Simulation summary

With DFT (PBE), we obtain for a CoCuGe2(100) slab [Pmn2_1] (7.1 Å film) a theoretical E_gap of 0.00 eV.

Calculations on AsCl5 [R3m] with r2SCAN+D3 yield a crystal density of 2.31 g/cc.

Calculations on Li3Al2H8(BH4) [P1] with r2SCAN meta-GGA yield a crystal density of 0.74 g/cc and a cohesion energy of 2.80 eV per atom.

With r2SCAN meta-GGA, we obtain for U2Hf [P6/mmm] a mean atomic volume of 20.9 Å³ per atom.

Calculations on ThCo2As2 [P4/nmm] with r2SCAN meta-GGA yield an E_f of -0.77 eV per atom.

With PET-MAD-S 1.6 (machine-learned potential), we obtain for ferroelectric LiNbO3 [R3c] (+3% biaxial strain in the (0001) plane) (remark: without LO-TO splitting) a highest-frequency Γ mode without LO–TO splitting of 852 cm⁻¹. As measured, unstrained LiNbO3 (R-3) has a highest zone-centre phonon of 738 cm⁻¹ (powder, Raman scattering).

With r2SCAN+D4, we obtain for alpha-GeTe [R3m] a theoretical Eg^dir of 0.87 eV.

Calculations on PtS [P42/mmc] (at 7.5 GPa) with HSE06@PBE yield a theoretical E_gap of 1.48 eV. In experiments on PtS (tetragonal, B17, P42/mmc), the band gap is 0.64 eV (polycrystal, thermal gap, p-type).